According to lab measurements, LuMn6Ge6 (P6/mmm, powder, for Mn, 300 K) has an ordered moment of 1.9 μB.

According to lab measurements, LaNi4Mn (P6/mmm, for Mn, 30 K) has an ordered moment of 3.2 μB.